{"formula": "cubic K2SiF6", "xc": "PBEsol", "lattice parameter along the a axis [Å]": 8.072, "density ρ [g/cm^3]": 2.782, "average nearest-neighbor distance ⟨dNN⟩ [Å]": 1.964, "minimum first-shell distance around K [Å]": 2.871, "longest center-to-vertex distance in the K coordination polyhedron [Å]": 2.871, "experimental value": "a = 8.19 Å (J1_1 (K2PtCl6 type), diffraction), density = 2.67 g/cm³ (cubic, 290 K)"}
{"formula": "Ba", "sg": "Im-3m", "case": "at 6 GPa", "xc": "PBEsol", "lattice parameter along the a axis [Å]": 4.274, "density ρ [g/cm^3]": 5.843, "average nearest-neighbor distance ⟨dNN⟩ [Å]": 3.701, "minimum first-shell distance around Ba [Å]": 3.701, "longest center-to-vertex distance in the Ba coordination polyhedron [Å]": 3.701, "ΔV/V0 [%]": -32.77, "experimental value": "Ba (Im-3m) at ambient pressure: density = 3.59 g/cm³; Ba (bcc, Im-3m) at ambient pressure: a = 5.01 Å (298 K)"}
{"formula": "ordered In0.5Ga0.5N", "sg": "P3m1", "case": "-3% (0001) biaxial strain", "xc": "PBEsol", "lattice parameter along the a axis [Å]": 3.250, "cell length c [Å]": 5.592, "density ρ [g/cm^3]": 6.899, "average nearest-neighbor distance ⟨dNN⟩ [Å]": 1.971, "minimum first-shell distance around In [Å]": 2.079, "longest center-to-vertex distance in the In coordination polyhedron [Å]": 2.151}
{"formula": "anatase TiO2", "xc": "PBEsol", "lattice parameter along the a axis [Å]": 3.773, "cell length c [Å]": 9.563, "density ρ [g/cm^3]": 3.896, "average nearest-neighbor distance ⟨dNN⟩ [Å]": 1.930, "average distance from Ti to its 6 nearest neighbors [Å]": 1.948, "experimental value": "a = 3.782, c = 9.502 Å (anatase), density = 3.84 g/cm³ (anatase, specific gravity)"}
{"formula": "zinc-blende ZnO", "case": "-2% (111) biaxial strain", "xc": "PBEsol", "lattice parameter along the a axis [Å]": 4.519, "density ρ [g/cm^3]": 5.864, "average nearest-neighbor distance ⟨dNN⟩ [Å]": 1.956, "minimum first-shell distance around O [Å]": 1.956, "longest center-to-vertex distance in the O coordination polyhedron [Å]": 1.958, "ε⊥ (normal to the (111) plane) [%]": 1.834, "experimental value": "unstrained ZnO (P63mc): density = 5.61 g/cm³ (theoretical density); unstrained ZnO (zinc-blende, F-43m): a = 4.47 Å"}
{"formula": "NbSiAs", "sg": "P4/nmm", "case": "-1.2% biaxial strain in the (001) plane", "xc": "PBEsol", "lattice parameter along the a axis [Å]": 3.434, "cell length c [Å]": 7.922, "density ρ [g/cm^3]": 6.966, "average nearest-neighbor distance ⟨dNN⟩ [Å]": 2.576, "minimum first-shell distance around Nb [Å]": 2.646, "longest center-to-vertex distance in the Nb coordination polyhedron [Å]": 2.820, "experimental value": "unstrained NbSiAs (P4/nmm): a = 3.491, c = 7.899 Å (diffraction)"}
{"formula": "NaC", "sg": "I41/acd", "xc": "PBEsol", "lattice parameter along the a axis [Å]": 6.718, "cell length c [Å]": 12.50, "density ρ [g/cm^3]": 1.649, "average nearest-neighbor distance ⟨dNN⟩ [Å]": 1.927, "experimental value": "a = 6.756, c = 12.688 Å (tetragonal), density = 1.575 g/cm³ (tetragonal)"}
{"formula": "NaCl-type ScSb", "xc": "PBEsol", "lattice parameter along the a axis [Å]": 5.802, "density ρ [g/cm^3]": 5.669, "average nearest-neighbor distance ⟨dNN⟩ [Å]": 2.901, "average distance from Sb to its 6 nearest neighbors [Å]": 2.901, "experimental value": "a = 5.859 Å (NaCl type)"}
{"formula": "wurtzite BN", "case": "external pressure of 9 GPa", "xc": "PBEsol", "lattice parameter along the a axis [Å]": 2.523, "cell length c [Å]": 4.175, "density ρ [g/cm^3]": 3.580, "average nearest-neighbor distance ⟨dNN⟩ [Å]": 1.549, "minimum first-shell distance around N [Å]": 1.549, "longest center-to-vertex distance in the N coordination polyhedron [Å]": 1.563, "experimental value": "BN (w-BN, P63mc) at ambient pressure: a = 2.55, c = 4.213 Å (298 K, X-ray structural analysis); BN (wurtzite, P63mc) at ambient pressure: density = 3.48 g/cm³ (300 K)"}
{"formula": "NbSiC2", "sg": "P3m1", "xc": "r²SCAN", "lattice parameter along the a axis [Å]": 3.224, "cell length c [Å]": 10.94, "density ρ [g/cm^3]": 4.893, "average nearest-neighbor distance ⟨dNN⟩ [Å]": 1.963}
{"formula": "ordered CdS0.25Se0.75", "sg": "Cm", "xc": "PBEsol", "lattice parameter along the a axis [Å]": 15.72, "b-axis length [Å]": 4.258, "cell length c [Å]": 7.370, "density ρ [g/cm^3]": 5.476, "average nearest-neighbor distance ⟨dNN⟩ [Å]": 2.580, "conventional unit-cell parameter β [°]": 118.0}
{"formula": "CrVS4", "sg": "P2/m", "xc": "PBE+D3(BJ)", "lattice parameter along the a axis [Å]": 5.419, "b-axis length [Å]": 3.198, "cell length c [Å]": 5.580, "density ρ [g/cm^3]": 3.970, "average nearest-neighbor distance ⟨dNN⟩ [Å]": 2.318, "conventional unit-cell parameter β [°]": 90.24}
{"formula": "NiO", "sg": "R-3m", "case": "chromium atom occupying a nickel lattice site, sublattice concentration 1/14", "xc": "PBEsol", "lattice parameter along the a axis [Å]": 2.923, "cell length c [Å]": 7.144, "mean dopant-site bond length (CN = 6) [Å]": 2.007, "relative variation of the volume per atom [%]": 0.827}
{"formula": "tetragonal BaMoO4", "case": "external pressure of 12 GPa", "xc": "PBEsol", "lattice parameter along the a axis [Å]": 5.399, "density ρ [g/cm^3]": 5.801, "average nearest-neighbor distance ⟨dNN⟩ [Å]": 1.898, "minimum first-shell distance around Mo [Å]": 1.765, "longest center-to-vertex distance in the Mo coordination polyhedron [Å]": 1.765, "ΔV/V0 [%]": -13.18, "experimental value": "BaMoO4 (I41/a) at ambient pressure: density = 4.975 g/cm³ (298 K); BaMoO4 (tetragonal, I41/a) at ambient pressure: a = 5.581, c = 12.819 Å (ball-milled 30 min at 850 rpm, 27 nm crystallites, powder XRD)"}
{"formula": "zinc-blende ZnS", "xc": "PBEsol", "lattice parameter along the a axis [Å]": 5.361, "density ρ [g/cm^3]": 4.201, "average nearest-neighbor distance ⟨dNN⟩ [Å]": 2.321, "average distance from S to its 4 nearest neighbors [Å]": 2.321, "experimental value": "a = 5.41 Å (cubic, 300 K), density = 4.088 g/cm³ (sphalerite, at STP)"}